DFT results

Task: estimate the DFT (r2SCAN) result for Fe₂CoPdN [#123].
Answer: maximum local magnetic moment 2.84 Bohr magnetons, magnetisation μ0M 0.00 T, absolute DOS spin polarization at EF 0.0 % and energy of the lowest non-ferromagnetic order relative to the ferromagnetic state -59 meV per magnetic atom

Task: estimate the isotropic Eliashberg theory in PBEsol result for RhIrAl2 [Fm-3m].
Answer: isotropic Eliashberg Tc 0.0 K

Q: What does DFT (r2SCAN) give for A15 Mo₃Ga?
A: The E_form is -0.19 eV/atom.
As measured, it has a formation enthalpy of -66.4 kJ/mol (powder, high-temperature direct synthesis calorimetry).

Task: estimate the r2SCAN+U result for Zn₂FeO₃ [#4].
Answer: ρ 5.39 g cm⁻³ and decomposition energy (negative if stable) 28 meV/atom

Q: What does DFT (r2SCAN) give for Zr₅SiSb₃ [#193]?
A: The ρ is 7.47 g cm⁻³, the cohesive energy (E_coh) is 5.42 eV/atom and the N(EF) is 0.42 per eV per atom.

Task: estimate the DFT-PBE result for Rb₂NaGaBi₂ [#72].
Answer: magnetic moment 0.00 μ_B/atom

Q: What does PW91 give for Al5P2As2Sb [I-4m2]?
A: The average electron effective mass is 0.37 mₑ.

Q: What does rev-vdW-DF2 give for CaBi₂Te₂S₂ [#166]?
A: The ρ is 6.28 g cm⁻³.